HSE06+D3(BJ) gives TiF2Cl2 (P2/c) (at 4.5 GPa) a theoretical band-gap energy of 3.9 eV. r2SCAN meta-GGA predicts that Mo<sub>7</sub>V<sub>5</sub> (C2/m, no. 12) has a density of states at the Fermi level of 0.57 per eV per atom. HSE06 hybrid DFT predicts that Bi<sub>2</sub>OS<sub>2</sub> (Cmcm, no. 63) has a theoretical direct gap E<sub>g</sub>^dir of 1.24 eV. Measurements on Bi2OS2 (tetragonal layered, CeOBiS2 type, P4/nmm) find a band gap of 0.99 eV (powder, diffuse reflectance). optB88-vdW gives a neutral Sn-site vacancy (V<sub>Sn</sub>) (next to 5 S and 1 Se) in a sheet of PtSn<sub>2</sub>S<sub>5</sub>Se (27-atom cell) an EA of 5.8 eV. r2SCAN meta-GGA gives GaMnMoN (P-3m1, no. 164) a net magnetic moment μ of 0.0 μ_B/atom. r2SCAN meta-GGA predicts that the (100) InPt<sub>5</sub>P surface (P4/mmm, no. 123) (terminated by a half layer of Pt<sub>2</sub>In, with Pt<sub>3</sub>P beneath) has a vacuum work function of 4.7 eV. r²SCAN+rVV10 predicts that PdPb<sub>2</sub>Cl<sub>6</sub> (P2<sub>1</sub>/c, no. 14) has an rms displacement u<sub>rms</sub> of Cl along [100] at T = 298 K of 0.135 Å, an rms vibrational amplitude of Cl in the b direction at 298 K of 0.152 Å and a r.m.s. amplitude of thermal vibration of Cl along the c-axis at T = 298 K of 0.157 Å. r2SCAN meta-GGA predicts that Gd<sub>2</sub>NF<sub>3</sub> (Ibam, no. 72) has a density of states effective mass for electrons of 0.81 m0, a N<sub>C</sub> (300 K) of 1.8e+19 cm^-3, a separation between the lowest conduction band and the next one of the same spin of 0.48 eV, a hole mass of 2.2 m0, a hole density-of-states effective mass of 6.3 m0 and a valence band effective density of states N<sub>v</sub> at room temperature of 3.9e+20 cm^-3.